r2SCAN+rVV10 with HSE06 band edges run on ZnBa₂Sb₂ in Ibam, aluminum on the zinc site finished: transition level above valence band (+1/0) = 0.77 eV, transition level below conduction band (+1/0) = 0.03 eV
DFT (LDA) run on CdCu₂SiS₄ in Pmn2₁ finished: lattice constant a = 7.463 Å, lattice constant b = 6.326 Å, lattice constant c = 6.131 Å; vs lab value: a = 7.609, b = 6.481, c = 6.249 Å (single crystal, 296 K, single-crystal XRD, on the paper's own axes)
DFT (r2SCAN) run on CuSiF₆ (copper(II) hexafluorosilicate) in P-31c, at the lattice parameters of CuGeF₆ finished: theoretical band gap = 0.00 eV
DFT (r2SCAN) run on VNi12Ge3 in P4/mmm finished: reflectance (450 nm) = 61 %, reflectance (550 nm) = 68 %, reflectance (633 nm) = 69 %, reflectance (650 nm) = 70 %
DFT (r2SCAN) run on AgInS2 in Fd-3m, (100) surface finished: surface ionization energy = 5.30 eV
AM05 run on Sr3Zn in P4/mmm, +3% biaxial strain in the (001) plane finished: density of states within about 0.2 eV of the Fermi level = 1.009 states/eV per atom, mean Fermi velocity = 3.254 10⁵ m/s
DFT (r2SCAN) run on MoRh6Pt in P4/mmm finished: shear modulus = 149 GPa, Young's modulus = 380 GPa, Poisson ratio = 0.28, density = 13.4 g/cm³, hydrostatic bulk modulus = 283 GPa, universal anisotropy index = 0.29
hybrid DFT (HSE06) run on YCu3As2 in P-3m1, on the lattice of YCu3P2 finished: lowest optical phonon at the zone centre (negative if imaginary) = 111.5 cm⁻¹
DFT (r2SCAN) run on PbSc₃B₅ in R-3m finished: formation energy = -0.74 eV/atom
RPA+ on HSE06's orbitals run on HfO2, O migration by the vacancy mechanism, monoclinic, charge +2 (remark: not checked against measurements) finished: migration barrier (one hop, over the third shortest distance, 2.65 Å) = 0.93 eV
rVV10 run on ZnCuSr₂ in R3m finished: volume = 32.5 Å³/atom
DFT (r2SCAN) run on Sn₂InMg₇ in I4/mmm finished: formation energy = -0.15 eV/atom
HSE06 + SOC run on Al₂Sr₃N₄ in Pnna, free carriers (electrons) finished: highest power factor over relaxation time (300 K) = 2.4 ×10¹⁰ W/(m K² s), highest power factor over relaxation time (600 K) = 6.5 ×10¹⁰ W/(m K² s), highest power factor over relaxation time (900 K) = 11 ×10¹⁰ W/(m K² s)
r2SCAN with HSE06's shift run on amorphous Si53Al19Mg18Ca10 oxynitride with 18% N (remark: a learned potential made the glass) finished: theoretical Tauc gap = 5.38 eV, refractive index at 633 nm = 1.673
DFT (r2SCAN) run on RhMg₈ in I4/mmm finished: absorption of a small sphere in water (400 to 700 nm) = 11 μm²/μm³, absorption of a small sphere in water (700 to 1350 nm) = 3.5 μm²/μm³
DFT (r2SCAN) run on TiNiLa₂S₅ in Cmc2₁ finished: spin polarisation at Fermi level = -10 %